Simulation summary

1. Cu$_2$Ni$_5$V (#139): r²SCAN volume 10.9 Å³ per atom
2. HP2-SiS2 (P21/c), at 600 K: r²SCAN lattice thermal conductivity within one 100 nm grain (a) 1.4 W/(m K), lattice thermal conductivity within one 100 nm grain (b) 1.7 W/(m K), lattice thermal conductivity within one 100 nm grain (c) 1.3 W/(m K)
3. tetragonal CoPt(001)/orthorhombic NdScO$_3$(100) interface: r2SCAN+rVV10 (remark: this method failed a lab check: work of separation) work of separation 1.90 J/m²
4. BiSb$_3$Se$_4$Te$_2$ (#8), 2D sheet, thickness of 2 layers: PET-MAD-S 1.6+D3(BJ) (machine-learned potential) cleavage energy 0.34 J/m²
5. amorphous SiO$_2$/largely crystalline HfO$_2$ carrying 3.6×10¹⁴ cations/cm² of Th oxide as a layer: r2SCAN with HSE06's opening (remark: a learned potential made the glass; this method failed its lab check) calculated slab gap 5.046 eV
6. In$_2$PtNi$_3$Y$_2$ (#156): r²SCAN unscreened plasma energy of free electrons 4.41 eV, least unscreened plasma energy over polarisations 3.62 eV, lowest plasmon 12.85 eV, plasmonic quality −ε1/ε2 at 633 nm 0.34, sunlight absorbed by an opaque piece 39 %, daylight through a 10 nm film 32 %
7. ordered PbSe$_{0.5}$Te$_{0.5}$ (#129), (001) biaxial strain, ε = +0.8%: SOGGA calculated band gap 0.26 eV [observed: unstrained PbSe0.5Te0.5 (alloy, Fm-3m): band gap = 0.3 eV (300 K, optical gap)]
8. ordered Ba$_{0.5}$Sr$_{0.5}$Te (#166), hole-type charge carriers: r2SCAN + SOC Seebeck coefficient at 900 K (doping 1e+18 per cm³) 630 μV/K, Seebeck coefficient at 900 K (doping 1e+19 per cm³) 433 μV/K, Seebeck coefficient at 900 K (doping 1e+20 per cm³) 243 μV/K, Seebeck coefficient at 900 K (doping 1e+21 per cm³) 98 μV/K
9. Fe$_3$Mn$_8$Nb (#156): GGA-PBEsol (remark: doubtful) bulk modulus 225 GPa
10. AgCu2SbTe4 (I-42m): PET-MAD-S 1.6 (machine-learned potential) volume 29.7 Å³ per atom
11. Y3Zn4Ga2 (C2/m): r²SCAN resistivity times mean free path along worst axis 17.5 ×10⁻¹⁶ Ω m²
12. Ti$_9$Fe$_{21}$O$_{40}$ (#1): r2SCAN+U net magnetic moment 0.94 μB per atom
13. NiCu$_2$SiO$_5$ (#12): r2SCAN+U rms displacement at 298 K (Cu, a) 0.081 Å, rms displacement at 298 K (Cu, b) 0.101 Å, rms displacement at 298 K (Cu, c) 0.064 Å, rms displacement at 298 K (Ni, a) 0.071 Å, rms displacement at 298 K (Ni, b) 0.068 Å, rms displacement at 298 K (Ni, c) 0.077 Å
14. amorphous As24Te76: r2SCAN+rVV10 density 5.53 g/cm³
15. FeCaTeO$_6$ (#149): r2SCAN+U and PBEsol+U elastic constant (C11) 229 GPa, elastic constant (C12) 111 GPa, elastic constant (C13) 56.0 GPa, elastic constant (C33) 119 GPa, elastic constant (C44) 39.5 GPa, elastic constant (C15) -19.1 GPa
16. BiNb$_2$Li$_3$O$_9$ (#164): vdW-DF3-opt1 mean electron effective mass 0.42 electron masses
17. copper(II) sulphide (CuS) (#216), (210) slab: r²SCAN surface energy 0.59 J/m²
18. CsBaI3 (Pnma), (203) surface: r2SCAN+rVV10 (remark: perhaps lowered by a distortion) surface energy 0.22 J/m²
19. BaYCuSe3 (Cmcm): r2SCAN+rVV10 shifted to the HSE06 gap refractive index at 589 nm (along a) 2.79, refractive index at 589 nm (along b) 2.70, refractive index at 589 nm (along c) 2.78
20. C30H30Gd2N2O16 (P-1): r2SCAN+rVV10 site moments (Gd) 6.89 μB
21. Sn$_2$NbTi$_3$C$_2$ (#156): r²SCAN volume 15.1 Å³ per atom
22. C17H14N2O (P-1): r2SCAN+rVV10 electrons per atom (filled shells, N 2p) 3.6, band centre from the valence band top (filled shells, N 2p) -3.82 eV
23. PbCd$_5$S$_3$Se$_3$ (#156), with the lattice vectors of Cd$_5$HgS$_3$Se$_3$: GGA-PBEsol hole mass (harmonic mean over directions) 1.620 m_e
24. RhLuSr$_3$O$_6$ (#167): r²SCAN volume 14.0 Å³ per atom
25. cubic ScPt$_3$(100)/monoclinic SrGa$_4$O$_7$(110) interface: r2SCAN+rVV10 shortest distance across 1.96 Å, interface dipole 0.85 eV
26. Ca3UAs4 (I4/mmm): HSE calculated least direct gap 1.19 eV
27. FeAs on ZnO(0001): r2SCAN with HSE06 band edges (remark: this method failed its lab check) electron barrier -0.15 eV, hole barrier 2.65 eV
28. L21 SnPd$_2$Tm: r²SCAN formation energy -0.93 eV per atom
29. iron trigallide (FeGa$_3$) (#136), hole-type charge carriers: r2SCAN + SOC (remark: The undoped crystal's own electrons and holes change the coefficient by 10 μV/K or more up to 10¹⁹ per cm³ at 600 K and up to 10²⁰ at 900 K, and the second set's often at heavier doping and lower temperature too. Those values, of which some even have their sign reversed, hang on the gap, and on giving electrons and holes the same relaxation time. HSE06 gives these bands a gap of 0.94 eV) highest power factor over relaxation time (300 K) 13 ×10¹⁰ W/(m K² s), highest power factor over relaxation time (600 K) 22 ×10¹⁰ W/(m K² s), highest power factor over relaxation time (900 K) 24 ×10¹⁰ W/(m K² s)
30. C$_{16}$H$_4$F$_6$P$_2$S$_2$ (#2): HSE06+D3(BJ) volume 12.5 Å³ per atom
31. amorphous Si91H9 at 2.364 g/cm³: r2SCAN+rVV10 (remark: a learned potential made the glass; this method failed its lab check; its conductivities tend to be low) Allen-Feldman thermal conductivity at 300 K 0.712 W/(m K), thermal diffusivity at 300 K 0.405 mm²/s
32. Hf3Zr3CuSb2 (P-62m), 121Sb Mössbauer spectrum: r²SCAN isomer shift against InSb (Sb) 2.26 mm/s, quadrupole coupling (Sb) -0.48 mm/s, field gradient Vzz (Sb) 1.10 ×10²¹ V/m², field gradient's asymmetry (Sb) 0.00